First-principles data

## Li9NS3 (Pm-3m)
r²SCAN results
vibrational contribution to the entropy at 50 K: 6 J/(mol K)
vibrational contribution to the entropy at 100 K: 43 J/(mol K)
vibrational contribution to the entropy at 200 K: 147 J/(mol K)
vibrational contribution to the entropy at 298 K: 240 J/(mol K)
vibrational contribution to the entropy at 600 K: 441 J/(mol K)
vibrational contribution to the entropy at 1000 K: 601 J/(mol K)

## Mn2Co21B6 (Fm-3m)
r²SCAN results
vibrational contribution to the entropy at 50 K: 32 J/(mol K)
vibrational contribution to the entropy at 100 K: 165 J/(mol K)
vibrational contribution to the entropy at 200 K: 461 J/(mol K)
vibrational contribution to the entropy at 298 K: 693 J/(mol K)
vibrational contribution to the entropy at 600 K: 1157 J/(mol K)
vibrational contribution to the entropy at 1000 K: 1517 J/(mol K)

## TiGeSi (C2/c)
r²SCAN results
vibrational contribution to the entropy at 50 K: 3.3 J/(mol K)
vibrational contribution to the entropy at 100 K: 17.7 J/(mol K)
vibrational contribution to the entropy at 200 K: 50.7 J/(mol K)
vibrational contribution to the entropy at 298 K: 75.9 J/(mol K)
vibrational contribution to the entropy at 600 K: 125.4 J/(mol K)
vibrational contribution to the entropy at 1000 K: 162.9 J/(mol K)

## phase A (Mg$_{7}$Si$_{2}$O$_{8}$(OH)$_{6}$)
r²SCAN results
vibrational contribution to the entropy at 50 K: 6 J/(mol K)
vibrational contribution to the entropy at 100 K: 52 J/(mol K)
vibrational contribution to the entropy at 200 K: 203 J/(mol K)
vibrational contribution to the entropy at 298 K: 354 J/(mol K)
vibrational contribution to the entropy at 600 K: 719 J/(mol K)
vibrational contribution to the entropy at 1000 K: 1035 J/(mol K)

## Fe$_{3}$Pd$_{5}$ (Cmmm, No. 65)
r²SCAN results
vibrational contribution to the entropy at 50 K: 26.4 J/(mol K)
vibrational contribution to the entropy at 100 K: 93.6 J/(mol K)
vibrational contribution to the entropy at 200 K: 204.8 J/(mol K)
vibrational contribution to the entropy at 298 K: 278.4 J/(mol K)
vibrational contribution to the entropy at 600 K: 414.4 J/(mol K)
vibrational contribution to the entropy at 1000 K: 516.0 J/(mol K)

## double perovskite NaLa$_{2}$TaO$_{6}$
r²SCAN results
vibrational contribution to the entropy at 50 K: 21 J/(mol K)
vibrational contribution to the entropy at 100 K: 67 J/(mol K)
vibrational contribution to the entropy at 200 K: 160 J/(mol K)
vibrational contribution to the entropy at 298 K: 234 J/(mol K)
vibrational contribution to the entropy at 600 K: 389 J/(mol K)
vibrational contribution to the entropy at 1000 K: 512 J/(mol K)

## ordered BaSe$_{0.75}$S$_{0.25}$ (R$\bar{3}$m, No. 166)
r²SCAN+rVV10 results
vibrational contribution to the entropy at 50 K: 13.8 J/(mol K)
vibrational contribution to the entropy at 100 K: 37.0 J/(mol K)
vibrational contribution to the entropy at 200 K: 68.0 J/(mol K)
vibrational contribution to the entropy at 298 K: 87.0 J/(mol K)
vibrational contribution to the entropy at 600 K: 121.6 J/(mol K)
vibrational contribution to the entropy at 1000 K: 146.8 J/(mol K)

## SrSi(BO$_{3}$)$_{2}$ (R$\bar{3}$, No. 148)
r²SCAN results
vibrational contribution to the entropy at 50 K: 7 J/(mol K)
vibrational contribution to the entropy at 100 K: 28 J/(mol K)
vibrational contribution to the entropy at 200 K: 79 J/(mol K)
vibrational contribution to the entropy at 298 K: 129 J/(mol K)
vibrational contribution to the entropy at 600 K: 254 J/(mol K)
vibrational contribution to the entropy at 1000 K: 366 J/(mol K)

## BaZnB$_{2}$O$_{5}$ (C2, No. 5)
r²SCAN results
vibrational contribution to the entropy at 50 K: 18.9 J/(mol K)
vibrational contribution to the entropy at 100 K: 55.8 J/(mol K)
vibrational contribution to the entropy at 200 K: 121.5 J/(mol K)
vibrational contribution to the entropy at 298 K: 173.7 J/(mol K)
vibrational contribution to the entropy at 600 K: 292.5 J/(mol K)
vibrational contribution to the entropy at 1000 K: 395.1 J/(mol K)

## Ho(OH)3 (P63/m)
r²SCAN results
vibrational contribution to the entropy at 50 K: 7.0 J/(mol K)
vibrational contribution to the entropy at 100 K: 24.5 J/(mol K)
vibrational contribution to the entropy at 200 K: 66.5 J/(mol K)
vibrational contribution to the entropy at 298 K: 105.0 J/(mol K)
vibrational contribution to the entropy at 600 K: 191.8 J/(mol K)
vibrational contribution to the entropy at 1000 K: 264.6 J/(mol K)
experimental value: standard entropy = 130 J/(mol K) (298.15 K, low-temperature calorimetry)

## BaCu$_{2}$S$_{2}$ (I4/mmm, No. 139)
r²SCAN results
vibrational contribution to the entropy at 50 K: 30.0 J/(mol K)
vibrational contribution to the entropy at 100 K: 78.5 J/(mol K)
vibrational contribution to the entropy at 200 K: 148.5 J/(mol K)
vibrational contribution to the entropy at 298 K: 195.0 J/(mol K)
vibrational contribution to the entropy at 600 K: 279.5 J/(mol K)
vibrational contribution to the entropy at 1000 K: 343.0 J/(mol K)

## C8H24As6BiN2RbS12 (R-3)
r²SCAN+rVV10 results
vibrational contribution to the entropy at 50 K: 140 J/(mol K)
vibrational contribution to the entropy at 100 K: 356 J/(mol K)
vibrational contribution to the entropy at 200 K: 713 J/(mol K)
vibrational contribution to the entropy at 298 K: 977 J/(mol K)
vibrational contribution to the entropy at 600 K: 1550 J/(mol K)
vibrational contribution to the entropy at 1000 K: 2063 J/(mol K)

## schafarzikite-type MnSb$_{2}$O$_{4}$
r²SCAN+U results
vibrational contribution to the entropy at 50 K: 21.0 J/(mol K)
vibrational contribution to the entropy at 100 K: 57.4 J/(mol K)
vibrational contribution to the entropy at 200 K: 123.2 J/(mol K)
vibrational contribution to the entropy at 298 K: 175.7 J/(mol K)
vibrational contribution to the entropy at 600 K: 284.2 J/(mol K)
vibrational contribution to the entropy at 1000 K: 369.6 J/(mol K)

## RhSbSe$_{4}$ (C2/m, No. 12)
r²SCAN+rVV10 results
vibrational contribution to the entropy at 50 K: 20.4 J/(mol K)
vibrational contribution to the entropy at 100 K: 67.8 J/(mol K)
vibrational contribution to the entropy at 200 K: 148.8 J/(mol K)
vibrational contribution to the entropy at 298 K: 203.4 J/(mol K)
vibrational contribution to the entropy at 600 K: 304.8 J/(mol K)
vibrational contribution to the entropy at 1000 K: 381.0 J/(mol K)

## CaZr$_{2}$TeO$_{8}$ (Cmmm, No. 65)
r²SCAN results
vibrational contribution to the entropy at 50 K: 11 J/(mol K)
vibrational contribution to the entropy at 100 K: 48 J/(mol K)
vibrational contribution to the entropy at 200 K: 138 J/(mol K)
vibrational contribution to the entropy at 298 K: 218 J/(mol K)
vibrational contribution to the entropy at 600 K: 397 J/(mol K)
vibrational contribution to the entropy at 1000 K: 542 J/(mol K)

## CaIrTeO$_{6}$ (P$\bar{3}$1c, No. 163)
r²SCAN results
vibrational contribution to the entropy at 50 K: 10.8 J/(mol K)
vibrational contribution to the entropy at 100 K: 39.6 J/(mol K)
vibrational contribution to the entropy at 200 K: 105.3 J/(mol K)
vibrational contribution to the entropy at 298 K: 164.7 J/(mol K)
vibrational contribution to the entropy at 600 K: 297.0 J/(mol K)
vibrational contribution to the entropy at 1000 K: 405.9 J/(mol K)

## La2YScSe6 (P21/c)
r²SCAN+rVV10 results
vibrational contribution to the entropy at 50 K: 56 J/(mol K)
vibrational contribution to the entropy at 100 K: 154 J/(mol K)
vibrational contribution to the entropy at 200 K: 298 J/(mol K)
vibrational contribution to the entropy at 298 K: 392 J/(mol K)
vibrational contribution to the entropy at 600 K: 562 J/(mol K)
vibrational contribution to the entropy at 1000 K: 689 J/(mol K)

## columbite-(Mn) (MnNb$_{2}$O$_{6}$)
r²SCAN+U results
vibrational contribution to the entropy at 50 K: 8.1 J/(mol K)
vibrational contribution to the entropy at 100 K: 36.0 J/(mol K)
vibrational contribution to the entropy at 200 K: 106.2 J/(mol K)
vibrational contribution to the entropy at 298 K: 167.4 J/(mol K)
vibrational contribution to the entropy at 600 K: 300.6 J/(mol K)
vibrational contribution to the entropy at 1000 K: 409.5 J/(mol K)

## MnPtSnO$_{6}$ (P4$_{2}$nm, No. 102)
r²SCAN+U results
vibrational contribution to the entropy at 50 K: 6.3 J/(mol K)
vibrational contribution to the entropy at 100 K: 30.6 J/(mol K)
vibrational contribution to the entropy at 200 K: 92.7 J/(mol K)
vibrational contribution to the entropy at 298 K: 148.5 J/(mol K)
vibrational contribution to the entropy at 600 K: 278.1 J/(mol K)
vibrational contribution to the entropy at 1000 K: 386.1 J/(mol K)

## CuFeCr$_{4}$Se$_{4}$S$_{4}$ (F$\bar{4}$3m, No. 216)
r²SCAN results
vibrational contribution to the entropy at 50 K: 31 J/(mol K)
vibrational contribution to the entropy at 100 K: 113 J/(mol K)
vibrational contribution to the entropy at 200 K: 279 J/(mol K)
vibrational contribution to the entropy at 298 K: 399 J/(mol K)
vibrational contribution to the entropy at 600 K: 631 J/(mol K)
vibrational contribution to the entropy at 1000 K: 808 J/(mol K)

## LaY$_{3}$O$_{6}$ (C2, No. 5)
r²SCAN results
vibrational contribution to the entropy at 50 K: 11 J/(mol K)
vibrational contribution to the entropy at 100 K: 49 J/(mol K)
vibrational contribution to the entropy at 200 K: 137 J/(mol K)
vibrational contribution to the entropy at 298 K: 213 J/(mol K)
vibrational contribution to the entropy at 600 K: 369 J/(mol K)
vibrational contribution to the entropy at 1000 K: 493 J/(mol K)

## NaVSi$_{2}$O$_{6}$ (C2/c, No. 15)
r²SCAN+U results
vibrational contribution to the entropy at 50 K: 5 J/(mol K)
vibrational contribution to the entropy at 100 K: 27 J/(mol K)
vibrational contribution to the entropy at 200 K: 88 J/(mol K)
vibrational contribution to the entropy at 298 K: 146 J/(mol K)
vibrational contribution to the entropy at 600 K: 282 J/(mol K)
vibrational contribution to the entropy at 1000 K: 398 J/(mol K)

## CaCuF$_{5}$ (C2/c, No. 15)
r²SCAN results
vibrational contribution to the entropy at 50 K: 15.4 J/(mol K)
vibrational contribution to the entropy at 100 K: 49.0 J/(mol K)
vibrational contribution to the entropy at 200 K: 116.9 J/(mol K)
vibrational contribution to the entropy at 298 K: 171.5 J/(mol K)
vibrational contribution to the entropy at 600 K: 282.1 J/(mol K)
vibrational contribution to the entropy at 1000 K: 368.9 J/(mol K)

## Eu2BN2Br (R-3m)
r²SCAN results
vibrational contribution to the entropy at 50 K: 29.4 J/(mol K)
vibrational contribution to the entropy at 100 K: 73.8 J/(mol K)
vibrational contribution to the entropy at 200 K: 138.6 J/(mol K)
vibrational contribution to the entropy at 298 K: 184.2 J/(mol K)
vibrational contribution to the entropy at 600 K: 274.2 J/(mol K)
vibrational contribution to the entropy at 1000 K: 345.6 J/(mol K)

## Sc$_{4}$TiN$_{5}$ (I4/mmm, No. 139)
r²SCAN results
vibrational contribution to the entropy at 50 K: 2 J/(mol K)
vibrational contribution to the entropy at 100 K: 20 J/(mol K)
vibrational contribution to the entropy at 200 K: 84 J/(mol K)
vibrational contribution to the entropy at 298 K: 149 J/(mol K)
vibrational contribution to the entropy at 600 K: 297 J/(mol K)
vibrational contribution to the entropy at 1000 K: 419 J/(mol K)

## Sr$_{3}$Gd$_{4}$O$_{9}$ (R3, No. 146)
r²SCAN results
vibrational contribution to the entropy at 50 K: 42 J/(mol K)
vibrational contribution to the entropy at 100 K: 133 J/(mol K)
vibrational contribution to the entropy at 200 K: 302 J/(mol K)
vibrational contribution to the entropy at 298 K: 430 J/(mol K)
vibrational contribution to the entropy at 600 K: 688 J/(mol K)
vibrational contribution to the entropy at 1000 K: 886 J/(mol K)

## YSn$_{2}$ (Cmcm, No. 63)
r²SCAN results
vibrational contribution to the entropy at 50 K: 19.2 J/(mol K)
vibrational contribution to the entropy at 100 K: 53.1 J/(mol K)
vibrational contribution to the entropy at 200 K: 99.0 J/(mol K)
vibrational contribution to the entropy at 298 K: 127.5 J/(mol K)
vibrational contribution to the entropy at 600 K: 179.1 J/(mol K)
vibrational contribution to the entropy at 1000 K: 217.2 J/(mol K)

## ZnCoTeO6 (P-31c)
r²SCAN+U results
vibrational contribution to the entropy at 50 K: 8.1 J/(mol K)
vibrational contribution to the entropy at 100 K: 33.3 J/(mol K)
vibrational contribution to the entropy at 200 K: 94.5 J/(mol K)
vibrational contribution to the entropy at 298 K: 151.2 J/(mol K)
vibrational contribution to the entropy at 600 K: 280.8 J/(mol K)
vibrational contribution to the entropy at 1000 K: 389.7 J/(mol K)

## SmMn(SeO$_{3}$)$_{2}$Cl (P$\bar{1}$, No. 2)
r²SCAN+U results
vibrational contribution to the entropy at 50 K: 26 J/(mol K)
vibrational contribution to the entropy at 100 K: 84 J/(mol K)
vibrational contribution to the entropy at 200 K: 188 J/(mol K)
vibrational contribution to the entropy at 298 K: 268 J/(mol K)
vibrational contribution to the entropy at 600 K: 436 J/(mol K)
vibrational contribution to the entropy at 1000 K: 570 J/(mol K)

## Sr$_{4}$BiPO (I4mm, No. 107)
r²SCAN+rVV10 results
vibrational contribution to the entropy at 50 K: 45.5 J/(mol K)
vibrational contribution to the entropy at 100 K: 114.1 J/(mol K)
vibrational contribution to the entropy at 200 K: 211.4 J/(mol K)
vibrational contribution to the entropy at 298 K: 275.8 J/(mol K)
vibrational contribution to the entropy at 600 K: 394.1 J/(mol K)
vibrational contribution to the entropy at 1000 K: 482.3 J/(mol K)

## northupite (Na$_{3}$Mg(CO$_{3}$)$_{2}$Cl)
r²SCAN results
vibrational contribution to the entropy at 50 K: 17 J/(mol K)
vibrational contribution to the entropy at 100 K: 70 J/(mol K)
vibrational contribution to the entropy at 200 K: 179 J/(mol K)
vibrational contribution to the entropy at 298 K: 263 J/(mol K)
vibrational contribution to the entropy at 600 K: 441 J/(mol K)
vibrational contribution to the entropy at 1000 K: 590 J/(mol K)

## LaTeCl (P4/nmm)
r²SCAN+rVV10 results
vibrational contribution to the entropy at 50 K: 15.9 J/(mol K)
vibrational contribution to the entropy at 100 K: 46.8 J/(mol K)
vibrational contribution to the entropy at 200 K: 90.9 J/(mol K)
vibrational contribution to the entropy at 298 K: 119.4 J/(mol K)
vibrational contribution to the entropy at 600 K: 170.7 J/(mol K)
vibrational contribution to the entropy at 1000 K: 208.5 J/(mol K)